compound	space group	case	expt.	functional	result
CaZn3O4	P-43m	-	-	PBE+D3(BJ)	lowest optical phonon at the zone centre (negative if imaginary) 110.2 cm⁻¹
Ga2Al2GeO8	Cm	-	-	SevenNet-l3i5 (machine-learned potential)	lowest optical phonon at the zone centre (negative if imaginary) 115.7 cm⁻¹
VMoN2	Pmm2	-	-	PET-OMat-S (machine-learned potential)	lowest optical phonon at the zone centre (negative if imaginary) 224.2 cm⁻¹
Zr3CN2	I4/mmm	-	-	r²SCAN	lowest optical phonon at the zone centre (negative if imaginary) 175.8 cm⁻¹
CoCu2Al3	P4/mmm	-	-	PET-OMat-S (machine-learned potential)	lowest optical phonon at the zone centre (negative if imaginary) 118.1 cm⁻¹
fluorite-type cobalt disilicide	-	at p = 10 GPa	-	r²SCAN	lowest optical phonon at the zone centre (negative if imaginary) 371.9 cm⁻¹; electron-phonon coupling constant λ 0.358; electrons' mean free path at 300 K 12.55 nm
Lu	P63/mmc	at 8 GPa	Lu (P63/mmc) at ambient pressure: resistivity = 76.6 μΩ cm (in the basal plane, 295 K, handbook value), resistivity = 34 μΩ cm (single crystal, along c, at standard temperature), electron–phonon coupling constant = 0.31	GGA-PBEsol	lowest optical phonon at the zone centre (negative if imaginary) 76.95 cm⁻¹; resistivity from phonons at 300 K (in the basal plane) 51.45 μΩ cm; resistivity from phonons at 300 K (along c) 25.68 μΩ cm; electron-phonon coupling constant λ 0.750; electrons' mean free path at 300 K 2.377 nm
TaNbN2	P4/mmm	-	-	GGA-PBEsol	lowest optical phonon at the zone centre (negative if imaginary) -247.9 cm⁻¹